Calculated properties

rhombohedral ordered Ga0.5Al0.5N [R3m, no. 160], biaxial ε∥ = -1.6%, (0001) plane / PBE0@PBE / computed band gap: 4.79 eV
hexagonal potassium antimonide (K3Sb) [P63/mmc, no. 194] / BLYP+D3(BJ) (remark: doubtful) / orientationally averaged effective hole mass (harmonic average): 1.343 m₀
tetragonal ZnBe4Se5 [I-4m2, no. 119], temperature: 300, bands: hse06, carriers: holes, doping: 19 / perturbation theory (r²SCAN) / electronic relative permittivity εel provided to AMSET: 5.7
tetragonal cadmium gallate (CdGa2O4) [I-4, no. 82], at p = 4 GPa / PBE / computed minimum direct band gap: 1.950 eV [experimental value: CdGa2O4 (Fd-3m) at ambient pressure: band gap 3.5 eV (powder, diffuse reflectance)]
orthorhombic BaTeSe [Ima2, no. 46] / r2SCAN / E_form: -1.52 eV atom⁻¹
beta-H2CdO2, biaxial ε∥ = -2.4%, (0001) plane / r²SCAN0 / computed minimum direct band gap: 4.849 eV
trigonal ordered Ge0.25Si0.75 [P3m1, no. 156], neutral Li interstitial (Li_i), supercell of 36 atoms / PBE / greatest distance moved by any host atom: 0.075 Å
YCu [Pm-3m] / PET-OMAD-S (machine-learned potential) / shear modulus (VRH average): 33.67 GPa / Young's modulus (Voigt–Reuss–Hill average): 87.45 GPa / elastic constant C11: 111.9 GPa / elastic constant C12: 52.62 GPa / elastic constant C44: 36.68 GPa / highest zone-center phonon frequency of the computed cell: 167.6 cm^-1 [experimental value: C11 113.4 GPa (300 K, experiment quoted from Morris et al. 2004), C12 48.4 GPa (300 K, experiment quoted from Morris et al. 2004), C44 31.9 GPa]